Calculated properties

ζ′-SnAu5 | DFT (r2SCAN) | cell length a 5.130 Å | unit-cell parameter c 14.52 Å | mass density 16.61 g cm⁻³ | mean nearest-neighbour (NN) spacing 2.930 Å [experiment: a = 5.092, c = 14.333 Å (diffraction), density 17.08 g/cm³ (ζ', hcp)]
B3 beryllium sulphide | HSE06@PBE | calculated Eg (direct) 6.828 eV
VHfSi4 (Amm2, orthorhombic) | DFT-PBE | volume 14.8 Å^3/atom
MgScGe (Pnma, orthorhombic), wavelength: 633, thickness: 10 | DFT-PBE | CIE 1976 a,b chroma 2 | planar-surface αs 47 % | light transmittance τv for a 10-nm-thick layer 21 % | hyperbolic window width ΔE 0.00 eV
Cu (Fm-3m), -2.4% biaxial strain in the (001) plane | MACE-MPA-0 (machine-learned potential) | volume 11.9 Å^3/atom [experiment: unstrained Cu (Fm-3m): volume 11.49 Å³/atom (180 K, diffraction)]
Ac4Pb3 (I-43d) | PBEsol, quasi-harmonic to first order | αL (directional mean, 300 K, PBEsol) 11.9 10⁻⁶/K | PBEsol mean coefficient of linear thermal expansion (CLTE) between 300 and 1000 K 11.7 10⁻⁶/K | Grüneisen γ (PBEsol, 300 K) 1.34 | thermal pressure coefficient αK_T at room temperature (PBEsol) 1.49 MPa/K
TiLiO2 (I41/amd, tetragonal) | DFT-PBEsol | elastic constant C33 308.8 GPa | elastic constant C44 106.3 GPa | VRH Poisson's ratio 0.206 | longitudinal wave speed cL in a polycrystal 9.310 km/s | vt (polycrystal) 5.666 km/s | θD^el 913.3 K
Pt2CaNaP2 (Imm2, orthorhombic) | PBEsol with the coupling to phonons | linear specific heat coefficient 11.80 mJ/(mol K²)
InMg2 (Pnma, orthorhombic) | r2SCAN, from the optical spectrum | free-carrier plasma energy 6.62 eV
Cs2HfF6 (cesium hexafluorohafnate) (Cmcm, orthorhombic) | hybrid DFT (HSE06) | calculated band-gap energy 8.87 eV
AsOBr (P21, monoclinic) | hybrid DFT (HSE06) | calculated band-gap energy 2.82 eV
P4O6 (tetraphosphorus hexaoxide) (P21/m, monoclinic) | r2SCAN+D4 | volume 15.1 Å^3/atom [experiment: volume 16.60 Å³/atom (diffraction)]
La4Te3I (C2/m) | DFT (r2SCAN) | magnetic moment 0.00 μ_B/atom
SbB3O6 (C2, monoclinic) | DFT-PBE | mass density 1.01 g cm⁻³ | signed distance to the hull of all other phases (positive above) 24 meV atom⁻¹ | cohesive energy Ec 6.13 eV per atom
ringwoodite (magnesium orthosilicate), +2.4% uniaxial strain along [001] | DFT-PBEsol (remark: without LO-TO splitting) | maximum zone-center phonon frequency (no LO-TO splitting) 801 1/cm [experiment: unstrained Mg2SiO4 (spinel, Fd-3m): highest zone-centre phonon 837 cm⁻¹ (powder, micro-Raman)]
Zr2RhIn8 (P4/mmm) | DFT (r2SCAN) | bulk modulus B0 89 GPa